First-principles data

Calculations on BaHg (Pm-3m, #221) with r2SCAN yield a states at the Fermi level per eV per atom of its element (Ba 5d) of 0.84 and a states at the Fermi level per eV per atom of its element (Hg 5d) of 0.014.
With HSE06+D3, we obtain for Nb2Re2S7Te (Pm) (+1.5% uniaxial strain along [010], other dimensions held) a mean distance to the nearest neighbour of 2.409 Å, a shortest distance from Re to its first shell of neighbours of 2.370 Å and a longest distance from Re to its first shell of neighbours of 2.659 Å.
With r2SCAN+rVV10, we obtain for RbInI<sub>3</sub> (P-1, #2) a mean Bader charge (Rb) of 0.84 e, a mean Bader charge (In) of 0.81 e and a mean Bader charge (I) of -0.55 e.
Calculations on CsLi<sub>2</sub>ICl<sub>2</sub> (P2<sub>1</sub>/m, #11) with r2SCAN+rVV10 yield an electrons per atom (filled shells, Cs 5p) of 6.0, a band centre from the valence band top (filled shells, Cs 5p) of -6.32 eV, an electrons per atom (filled shells, I 5p) of 5.7, a band centre from the valence band top (filled shells, I 5p) of -0.70 eV, an electrons per atom (filled shells, Cl 3p) of 5.8 and a band centre from the valence band top (filled shells, Cl 3p) of -1.23 eV.
With vdW-DF, we obtain for LuCd<sub>8</sub>S<sub>9</sub> (Cm, #8) (close pair) (remark: doubtful: it includes the strain energy of another functional's geometry) an interaction energy of the pair (negative for attraction) of 0.458 eV.
Calculations on glassy 88Ta2O5–12La2O3 (mol%) with r2SCAN+rVV10 (remark: a learned potential made the glass; this method failed its lab check; its conductivities tend to be low) yield a Allen-Feldman thermal conductivity (600 K) of 0.761 W/(m K).
With r2SCAN, we obtain for Sc<sub>4</sub>CO<sub>2</sub>N (I4/mmm, #139) an interband ε2 (3 eV) of 5.4 and an interband ε2 (5 eV) of 5.7.
Calculations on Nb<sub>7</sub>Si (I4/mmm, #139) with vdW-DF-cx yield a density of states within about 0.2 eV of the Fermi level of 1.086 states/eV per atom.
Calculations on the B<sub>6</sub>As(10-11)/SrO(100) interface with r2SCAN+rVV10 with HSE06 band edges yield a valence offset (film less substrate) of -0.70 eV and a conduction offset (film less substrate) of -2.09 eV.
Calculations on the rubidium potassium sodium bromide RbK2NaBr4 (#10) (+3% biaxial strain parallel to (001), zero out-of-plane strain) with r2SCAN+D3(BJ)-ATM yield a static dielectric constant of 8.
With r2SCAN, we obtain for Ti<sub>2</sub>NiAs<sub>2</sub> (P6<sub>3</sub>/mmc, #194) an elastic constant (C11) of 257 GPa, an elastic constant (C12) of 143 GPa, an elastic constant (C13) of 101 GPa, an elastic constant (C33) of 155 GPa and an elastic constant (C44) of 80.6 GPa.
Calculations on Sr<sub>5</sub>Pb<sub>3</sub>ZnO<sub>12</sub> (P-62m, #189) with r2SCAN yield a formation energy of -2.1 eV per atom.
With r2SCAN+U, we obtain for Mn<sub>2</sub>F<sub>5</sub> (C2/c, #15) a states at the Fermi level of 0.097 per eV per atom.
With r2SCAN+rVV10 with HSE06 band edges, we obtain for magnesium at the lanthanum position (Mg<sub>La</sub>) in CaLaAgTe<sub>3</sub> (P2<sub>1</sub>/m, #11) (in the growth that favours it most) a formation energy with Fermi level at valence band top (charge 0) of 1.55 eV and a formation energy with Fermi level at valence band top (charge -1) of 1.58 eV.
With PBEsol, we obtain for Y<sub>3</sub>ScGeBiTe<sub>2</sub> (Pm, #6) a density of states within about 0.2 eV of the Fermi level of 0.301 states/eV per atom.
Calculations on DyHI<sub>2</sub> (R3m, #160) with r2SCAN+rVV10 shifted to the HSE06 gap yield a refractive index at 589 nm (across c) of 2.45 and a refractive index at 589 nm (along c) of 2.41.
Calculations on MgAg3Ga3 (R-3) with r2SCAN yield an interband ε2 (3 eV) of 12 and an interband ε2 (5 eV) of 3.7.
With r2SCAN, we obtain for phi-Mn<sub>3</sub>Al<sub>10</sub> a net magnetic moment of 0.0 μB per atom.
With r2SCAN, we obtain for Dy(SeO<sub>3</sub>)Cl (Pnma, #62) (at 600 K) a frequency below which heat is carried (50%) of 44 cm-1 and a frequency below which heat is carried (90%) of 175 cm-1.
With HSE06, we obtain for RbIrPoO<sub>6</sub> (P312, #149) a calculated band gap of 0.8 eV.
Calculations on CaCu<sub>3</sub>Pt<sub>4</sub>O<sub>12</sub> (Im-3, #204) with r2SCAN (remark: has imaginary modes) yield a most imaginary phonon frequency of -73 cm-1, a highest phonon frequency of 671 cm-1 and a highest longitudinal phonon frequency at gamma of 668 cm-1.
With r2SCAN, we obtain for Sr2Cu12Zn5 (R-3m) a colour CIELAB (L*) of 88, a colour CIELAB (a*) of 3, a colour CIELAB (b*) of 8 and a colour CIELAB (C*) of 9.
With r2SCAN, we obtain for Ag<sub>4</sub>Zn<sub>2</sub>In (P1, #1) an electrons per atom (filled shells, In 5p) of 3.0 and a band centre from the Fermi level (filled shells, In 5p) of -3.37 eV.
Calculations on Cu<sub>2</sub>GeS<sub>3</sub> (Imm2, #44) with r2SCAN yield a lowest optical phonon at the zone centre (negative if imaginary) of 68.52 cm⁻¹.
Calculations on TaCoAu (Cmcm) with r2SCAN yield a calculated band gap with spin-orbit coupling of 0.00 eV.
Calculations on P63/mmc C(0001) on F-43m CdTe(110) with r2SCAN+rVV10 (remark: this method failed a lab check: work of separation) yield a work of separation of 0.202 J/m².
With r2SCAN, we obtain for Rh5InAl4 (P4/mmm) a permittivity at 633 nm (ε1) of -0.72 and a permittivity at 633 nm (ε2) of 15.
Experimentally, CdSnAs2 (I-42d) has a = 6.099, c = 11.926 Å (chalcopyrite, powder XRD). Calculations on chalcopyrite CdSnAs<sub>2</sub> (I-42d, #122) with revPBE+D3 yield a lattice constant a of 6.109 Å and a lattice constant c of 11.933 Å.
With r2SCAN, we obtain for Zr<sub>2</sub>RhAs (P2<sub>1</sub>/m, #11) a field gradient Vzz (Rh) of 4.49 ×10²¹ V/m², a field gradient's asymmetry (Rh) of 0.37, a field gradient Vzz (As) of -2.06 ×10²¹ V/m², a field gradient's asymmetry (As) of 0.93, a quadrupole coupling size (As) of 15.5 MHz and a highest NQR line (As) of 8.80 MHz.
Calculations on AlTa<sub>3</sub>(PO<sub>4</sub>)<sub>6</sub> (R3, #146) with r2SCAN yield an electron density of states mass of 6.1 m_e, an effective density of conduction states at 300 K of 3.7e+20 per cm³, a distance to the next conduction band of 0.00 eV, a hole mass of 8.6 m_e, a hole density of states mass of 6.3 m_e and an effective density of valence states at 300 K of 4e+20 per cm³.
With r2SCAN, we obtain for Ta9Ir8AuIn2Sn7 (I-4m2) a bulk modulus of 190 GPa.
With r2SCAN+U, we obtain for Sr<sub>3</sub>Mn<sub>2</sub>AlO<sub>9</sub> (P-3m1, #164) a mean Bader charge (Sr) of 1.62 e, a mean Bader charge (Mn) of 2.03 e, a mean Bader charge (Al) of 2.60 e and a mean Bader charge (O) of -1.28 e.